Simulation summary

Compound	Symmetry	System	Functional	Result	experiment
tetragonal Ba3Np2Hf2O13	No. 139	-	DFT-r2SCAN	density 8.22 g/cc; signed distance to the hull of all other phases (positive above) 122 meV/atom; cohesive energy E_c 6.56 eV per atom	-
rhombohedral Sr3BiO3I3	No. 148	-	r2SCAN+rVV10	density 3.98 g/cc; signed distance to the hull of all other phases (positive above) 246 meV/atom; cohesive energy E_c 4.13 eV per atom	-
tetragonal HfCo2Si2	No. 139	-	DFT-r2SCAN	density 8.96 g/cc; signed distance to the hull of all other phases (positive above) -11 meV/atom; cohesive energy E_c 5.72 eV per atom; electronic DOS g(E_F) 0.40 per eV per atom	-
BaSrGdNbO6	F-43m	-	DFT-r2SCAN	density 6.25 g/cc; signed distance to the hull of all other phases (positive above) 48 meV/atom; cohesive energy E_c 6.43 eV per atom	-
Mg8O7(OH)2	Cm	-	r2SCAN+rVV10	density 3.37 g/cc; cohesive energy E_c 5.02 eV per atom	-
rhombohedral Rb2Zn(SeO3)2	No. 166	-	r2SCAN+rVV10	density 4.76 g/cc; signed distance to the hull of all other phases (positive above) -27 meV/atom; cohesive energy E_c 3.83 eV per atom	-
orthorhombic LiAuS	No. 70	-	r2SCAN+rVV10	density 7.01 g/cc; signed distance to the hull of all other phases (positive above) -3 meV/atom; cohesive energy E_c 3.63 eV per atom	-
Pd2SeS3	P1	-	r2SCAN+rVV10	density 5.41 g/cc; signed distance to the hull of all other phases (positive above) 13 meV/atom; cohesive energy E_c 3.80 eV per atom	-
rhombohedral YAuSe2	No. 166	-	r2SCAN+rVV10	density 6.19 g/cc; signed distance to the hull of all other phases (positive above) 140 meV/atom; cohesive energy E_c 4.65 eV per atom	-
hexagonal CsBaSb	No. 194	-	r2SCAN+rVV10	density 5.25 g/cc; signed distance to the hull of all other phases (positive above) -42 meV/atom; cohesive energy E_c 2.95 eV per atom	-
tetragonal K4OBr2	No. 139	-	DFT-r2SCAN	density 2.51 g/cc; signed distance to the hull of all other phases (positive above) -2 meV/atom	-
famatinite (Cu3SbS4)	-	-	r2SCAN+rVV10	density 4.78 g/cc; cohesive energy E_c 3.75 eV per atom	density 4.635 g/cm³ (famatinite, 300 K)
orthorhombic LaVOS2	No. 62	-	DFT-r2SCAN	density 5.07 g/cc; signed distance to the hull of all other phases (positive above) -3 meV/atom; cohesive energy E_c 5.84 eV per atom	-
trigonal LaYCu2Ge2H2	No. 164	-	DFT-r2SCAN	density 6.62 g/cc; cohesive energy E_c 4.18 eV per atom; electronic DOS g(E_F) 0.31 per eV per atom	-
cubic double perovskite Ba2BiSbO6	-	-	DFT-PBE	density 7.139 g/cc; mean nearest-neighbor separation 2.260 Å; lattice parameter a 8.674 Å; Bi-site bond length averaged over the 6 nearest neighbours 2.316 Å	a = 8.579 Å (diffraction)
tetragonal Sr2CuWO6	No. 87	-	DFT-r2SCAN	density 6.94 g/cc; cohesive energy E_c 5.76 eV per atom	-
orthorhombic Zr2BN	No. 63	-	r2SCAN+rVV10	density 6.71 g/cc; signed distance to the hull of all other phases (positive above) 36 meV/atom; cohesive energy E_c 7.16 eV per atom; electronic DOS g(E_F) 0.30 per eV per atom	-
triclinic Pd3As5Br21	No. 2	-	r2SCAN+rVV10	density 4.38 g/cc; signed distance to the hull of all other phases (positive above) 18 meV/atom; cohesive energy E_c 2.50 eV per atom	-
orthorhombic PrPdCd4	No. 65	-	DFT-r2SCAN	density 8.59 g/cc; electronic DOS g(E_F) 0.50 per eV per atom	-
tetragonal Ir5In2GeB2	No. 127	-	DFT-r2SCAN	density 15.56 g/cc; signed distance to the hull of all other phases (positive above) 146 meV/atom; cohesive energy E_c 5.82 eV per atom; electronic DOS g(E_F) 0.34 per eV per atom	-
monoclinic AuO(IO3)	No. 11	non-spin-polarized	DFT-PBE	density 6.30 g/cc; cohesive energy E_c 2.98 eV per atom	-
tetragonal Th3Fe4Si4	No. 139	non-spin-polarized	DFT-r2SCAN	density 8.96 g/cc; cohesive energy E_c 5.51 eV per atom; electronic DOS g(E_F) 0.425 per eV per atom	-
tetragonal Cs2(N3)Br	No. 127	-	r2SCAN+rVV10	density 4.03 g/cc; signed distance to the hull of all other phases (positive above) -7 meV/atom; cohesive energy E_c 3.77 eV per atom	-
tetragonal FeCrO4	No. 82	-	DFT-r2SCAN	density 2.45 g/cc; cohesive energy E_c 4.96 eV per atom	-